First-principles data

[HSE12] K2OsBr6 (space group C2/m), (001) surface, 5.9 Å film: calculated band gap = 1.97 eV
[r2SCAN] rutile WO2 (space group P4_2/mnm), +1% biaxial strain parallel to (100), zero out-of-plane strain: calculated band gap = 0.00 eV
[HSE06] Ag16In8B8OS31 (space group P1): calculated band gap = 2.01 eV
[HSE06] ZrCuSiAs-type LaZnAsO (space group P4/nmm): calculated band gap = 1.35 eV; vs measured: band gap 1.5 eV (tetragonal ZrCuSiAs-type, quoted from earlier work)
[mTASK] monoclinic Cs2ZnGe3S8 (space group P2_1/c), geometry from r2SCAN plus rVV10 nonlocal correlation (remark: it relaxed far from the starting structure): calculated band gap = 3.40 eV; vs measured: Cs2ZnGe3S8 (phase not stated): band gap 3.32 eV
[HSE06] tetragonal PbIn2F4 (space group I4/mmm): calculated band gap = 1.21 eV
[r²SCAN-L] HfZrMo4 (space group F-43m): calculated band gap = 0.00 eV
[PBEsol+DMFT] tetragonal IrCo4 (space group I4/m), (100) slab, 8.4 Å thick film: calculated band gap = 0.00 eV
[HSE03] rhombohedral Au2InSn (space group R3m): calculated band gap = 0.00 eV
[M08-SO] orthorhombic Ti2Pd2GaSb (space group Pmn2_1): calculated band gap = 2.70 eV
[HSE06] monoclinic K2Cd3GeP4 (space group Cm): calculated band gap = 0.00 eV
[HSE06] rhombohedral CaMgIn4S8 (space group R3m): calculated band gap = 1.52 eV
[HSE06] monoclinic Ga2Ge2O7 (space group C2/m): calculated band gap = 4.46 eV
[r²SCAN+rVV10] tetragonal SbCl3F2 (space group I-4): calculated band gap = 2.44 eV
[HSE06] trigonal CaHfBr6 (space group P-31m): calculated band gap = 3.75 eV
[B3LYP] tetragonal Rb2HgGeSe4 (space group I-4): calculated band gap = 2.18 eV
[MS2] trigonal SrCaAg2P2 (space group P-3m1): calculated band gap = 0.36 eV
[HSE06] tetragonal Ba2IrNSe (space group P4/mmm): calculated band gap = 0.00 eV
[rSCAN] trigonal Ba2GeTe3 (space group P-3m1): calculated band gap = 1.51 eV
[GW (G0W0@HSE06)] monoclinic HfAl2F8 (space group C2/m), +1% (010) biaxial strain: calculated band gap = 6.63 eV
[HSE12s] TaIr (space group Pmma): calculated band gap = 0.00 eV
[HSE06] rhombohedral RbK2LaCl6 (space group R3), +4.5% strain along [0001], no Poisson relaxation: calculated band gap = 6.56 eV
[HSE06] Ca2Sn3O8 (space group C2/m): calculated band gap = 4.31 eV
[rev-vdW-DF2] monoclinic VMo3SSe7 (space group Pm): calculated band gap = 0.00 eV
[optB88-vdW] rhombohedral LaPdAg2 (space group R3m): calculated band gap = 0.00 eV
[HSE06] cubic Cu2Sb (space group Fm-3m), at the lattice parameters of Rh2Sb: calculated band gap = 0.00 eV; vs measured: unstrained Cu2Sb (P4/nmm): band gap 0 eV (a metal, no gap)
[DD-RSH-CAM] orthorhombic Ga2AlN3 (space group C222_1): calculated band gap = 4.46 eV; vs measured: Ga2AlN3 (alloy, P63mc): band gap 4.09 eV (film, photoluminescence peak)
[HSE06] monoclinic C16H10O6 (space group P2_1/c): calculated band gap = 4.57 eV
[r2SCAN] hexagonal Ti4Hg2SiC2 (space group P6_3/mmc): calculated band gap = 0.00 eV
[r2SCAN] Cs2Mn3S4 (space group Ibam): calculated band gap = 2.31 eV
[LDA (VWN)] Ru2NiCuAl2 (space group P4mm), at 20 GPa: calculated band gap = 0.00 eV
[r²SCAN+U] monoclinic MgMn2(PO4)2 (space group C2/c): calculated band gap = 3.74 eV